DFT results

orthorhombic CaSiN2 was studied in an estimate of Ce³⁺'s light (PBEsol ΔSCF and a learned potential's force constants, scaled to measurement), where its estimated energy of Ce³⁺'s 5d-4f emission equals 1.96 eV.

Within an estimate of Ce³⁺'s light (PBEsol ΔSCF and a learned potential's force constants, scaled to measurement), thortveitite-type Lu2Si2O7 is found to have an estimated energy of Ce³⁺'s 5d-4f emission of 3.42 eV.

La2Si3O9 in P63/m, hexagonal was studied in an estimate of Ce³⁺'s light (r²SCAN+U ΔSCF and a learned potential's force constants, scaled to measurement), where its estimated energy of Ce³⁺'s 5d-4f emission equals 2.68 eV.

Within an estimate of Ce³⁺'s light (PBEsol ΔSCF and a learned potential's force constants, scaled to measurement), NaGdO2 in R-3m is found to have an estimated energy of Ce³⁺'s 5d-4f emission of 2.66 eV.

ternesite (Ca5Si2O8(SO4)) was studied in an estimate of Ce³⁺'s light (r²SCAN+U ΔSCF and a learned potential's force constants, scaled to measurement), where its estimated energy of Ce³⁺'s 5d-4f emission equals 3.29 eV.

CaHf(PO4)2 in Pnma, orthorhombic was studied in an estimate of Ce³⁺'s light (r²SCAN+U ΔSCF and a learned potential's force constants, scaled to measurement), where its estimated energy of Ce³⁺'s 5d-4f emission equals 3.50 eV.